## Au5In in P-62m, hexagonal
DFT-HSE06 results
computed band gap: 0.00 eV

## SrSnNb2O6 in R3m, rhombohedral, at 4 GPa
r2SCAN+rVV10 results
computed band gap: 0.00 eV

## TlBa2CuO5 in P4/mmm
DFT-HSE06 results
computed band gap: 0.00 eV

## BeZnTe2 in Pmc21, orthorhombic
GW (G0W0@r2SCAN) results
computed band gap: 2.70 eV

## K2CdTiO4 in I-4, tetragonal
PBEsol+DMFT results
computed band gap: 4.93 eV

## HgZn5S3Se3 in P3m1, trigonal
evGW0@r2SCAN results
computed band gap: 1.96 eV

## Ti2VAu in P42/mmc, tetragonal
DFT-HSE06 results
computed band gap: 0.00 eV

## Ti4Ru3Pd in Pmmm, orthorhombic
DFT-r2SCAN results
computed band gap: 0.00 eV

## TlTiSbO6 in P312
DFT-HSE06 results
computed band gap: 3.07 eV

## CuGaSnS4 in I-4, tetragonal
DFT-r2SCAN results
computed band gap: 1.29 eV

## RbMg2Cd2As3 in R-3m, rhombohedral
DFT-HSE06 results
computed band gap: 0.85 eV

## LaNiCuGa in R3m, rhombohedral, -1.5% axial strain in the [1-100] direction
DFT (LDA) results
computed band gap: 0.00 eV

## rubidium tribromoplumbate (RbPbBr3) in R-3c, rhombohedral
GW (G0W0@PBE) results
computed band gap: 3.40 eV

## Nb2TaIr in P42/mmc, tetragonal
DFT-r2SCAN results
computed band gap: 0.00 eV

## Mn2NiAl3 in P4/mmm, tetragonal
PBEsol+SOC results
computed band gap: 0.00 eV

## AlV2F9 in P-3m1, trigonal
DFT-HSE06 results
computed band gap: 3.48 eV

## Sn2SiN4 in P21/m, monoclinic
DFT-HSE06 results
computed band gap: 2.48 eV

## CaZn in Cmcm, orthorhombic
DFT-r2SCAN results
computed band gap: 0.00 eV

## Cd2MnNbO6 in C2/m, monoclinic
DFT-HSE06 results
computed band gap: 2.68 eV

## ZrTiPd in I4mm, tetragonal
DFT-r2SCAN results
computed band gap: 0.00 eV

## CuPdSe2 in P-1, triclinic
DFT-HSE06 results
computed band gap: 0.00 eV

## rock-salt PbSe in Fm-3m
HSE06 with spin-orbit coupling results
computed band gap: 0.20 eV
experimental value: band gap 0.27 eV (powder, diffuse reflectance)

## lithium trichlorostannate (LiSnCl3) in R3c, rhombohedral
r2SCAN+rVV10 results
computed band gap: 3.99 eV

## CsZn2SnP3 in P42/mmc, tetragonal
DFT-HSE06 results
computed band gap: 0.09 eV

## Mn2PdAl3 in P4/mmm, tetragonal, alternating spin-up and spin-down (100) planes
DFT-PBEsol results
computed band gap: 0.00 eV

## K2AgNbS4 in Fddd, orthorhombic
DD-r2SCANH with spin-orbit coupling results
computed band gap: 3.96 eV

## BaYSe2F in P4/mmm
DFT-HSE06 results
computed band gap: 2.40 eV

## Na2CoCl6 in P21/c, monoclinic
r2SCAN+U results
computed band gap: 0.79 eV

## manganese(IV) oxide (MnO2) in R-3m, rhombohedral
DFT-HSE06 results
computed band gap: 3.30 eV
experimental value: MnO2 (P42/mnm): band gap 0.26 eV (powder)

## Ag2MgGeTe4 in I-4, tetragonal
HSE06+D3 results
computed band gap: 1.22 eV

## CdGa4P4Se in R3m, rhombohedral, +0.5% axial strain in the [0001] direction
DFT-r2SCAN results
computed band gap: 1.66 eV

## AsNO in P32, trigonal, same cell size and shape as PNO
DFT-PBEsol results
computed band gap: 2.34 eV